Calculated properties

Calculations on LiPt (space group #187) with DFT-PBE yield a volume of 14.0 Å³ per atom. Measurements on LiPt (P-6m2) find a volume of 13.62 Å³/atom (diffraction).